{"formula": "tetragonal MgS", "sg": "#136", "experimental value": "MgS (Fm-3m): bulk modulus 78.9 GPa; MgS (cubic, Fm-3m): density 2.68 g/cm³ (298 K)", "xc": "r2SCAN meta-GGA", "shear modulus [GPa]": 12.4, "Young's modulus [GPa]": 34.5, "Poisson ratio": 0.39, "density [g/cm³]": 1.98, "hydrostatic bulk modulus [GPa]": 53.0, "universal anisotropy index": 4.8}
{"formula": "cubic Cd4As2I3", "sg": "#205", "xc": "MS2", "energy of formation [eV per atom]": -0.31}
{"formula": "rhombohedral CoAl3O6", "sg": "#146", "xc": "r2SCAN+U", "electron mass (in the ab plane) [m_e]": 4.9, "electron mass (along c) [m_e]": 4.9}
{"formula": "LaLuNi2Al4", "sg": "Amm2", "xc": "r2SCAN meta-GGA", "resistivity times mean free path along worst axis [×10⁻¹⁶ Ω m²]": 28.7}
{"formula": "MgCd3B8", "sg": "P6/mmm", "xc": "SevenNet-0 (machine-learned potential)", "elastic constant C11 [GPa]": 341.9, "elastic constant C12 [GPa]": 155.8, "elastic constant C13 [GPa]": 84.71, "elastic constant C33 [GPa]": 184.0, "elastic constant C44 [GPa]": -0.68, "highest zone-centre vibration of the computed cell [cm⁻¹]": 799.2}
{"formula": "triclinic Co2GeO3", "sg": "#2", "xc": "r2SCAN+U", "vibrational free energy (50 K) [meV/atom]": 56, "vibrational free energy (100 K) [meV/atom]": 55, "vibrational free energy (200 K) [meV/atom]": 43, "vibrational free energy (298 K) [meV/atom]": 24, "vibrational free energy (600 K) [meV/atom]": -73, "vibrational free energy (1000 K) [meV/atom]": -258}
{"formula": "stibivanite (VSb2O5)", "sg": "C2/c", "xc": "r2SCAN+U", "vibrational free energy (50 K) [meV/atom]": 65, "vibrational free energy (100 K) [meV/atom]": 63, "vibrational free energy (200 K) [meV/atom]": 51, "vibrational free energy (298 K) [meV/atom]": 31, "vibrational free energy (600 K) [meV/atom]": -65, "vibrational free energy (1000 K) [meV/atom]": -247}
{"formula": "Bi2CuO4", "sg": "P4/ncc", "experimental value": "Bi2CuO4 (P4/ncc): highest zone-centre phonon 589 cm⁻¹ (film, 700 nm, 295 K, Raman)", "xc": "PBEsol+U", "remark": "without LO-TO splitting", "top optical phonon [cm⁻¹]": 554}
{"formula": "triclinic Bi6TcO12", "sg": "#2", "xc": "r2SCAN meta-GGA", "distance to the next valence band of its spin [eV]": 0.66}
{"formula": "monoclinic C11H21NO4", "sg": "#4", "xc": "r2SCAN+rVV10", "electron density of states mass [m_e]": 1.6, "effective density of conduction states at 300 K [per cm³]": 5e+19, "distance to the next conduction band [eV]": 0.06, "hole mass [m_e]": 21, "hole density of states mass [m_e]": 18, "effective density of valence states at 300 K [per cm³]": 2e+21}
{"formula": "tetragonal Al32Si16Te15Se", "sg": "#81", "xc": "HSEsol", "net moment [μB per atom]": 0.00}
{"formula": "orthorhombic NbVPt14", "sg": "#44", "xc": "SevenNet-0 (machine-learned potential)", "bulk modulus [GPa]": 251}